DFT results

At the r2SCAN+D3(BJ) level, MgV₂O₄ (I4₁/amd) (remark: not the ground state) shows a spin polarization ratio near the Fermi energy of 99.38 % and a largest single-site spin moment (m_max) of 1.642 μB. When it is measured, the ordered moment is 0.7 μB (for V, neutron diffraction).

According to DFT-HSE06, the Mo_Al defect in amorphous Al₂HfO₅ (remark: this method missed its lab check; a learned potential made the glass) has a trap level σ over sites (vertical transition +3 → +2, energies from E_v) of 0.37 eV, a trap level σ over sites (vertical transition +2 → +3, energies from E_v) of 0.34 eV, a trap level σ over sites (vertical transition +2 → +1, energies from E_v) of 0.45 eV, a trap level σ over sites (vertical transition +1 → +2, energies from E_v) of 0.31 eV, a trap level σ over sites (vertical transition +1 → 0, energies from E_v) of 0.48 eV and a trap level σ over sites (vertical transition 0 → +1, energies from E_v) of 0.54 eV.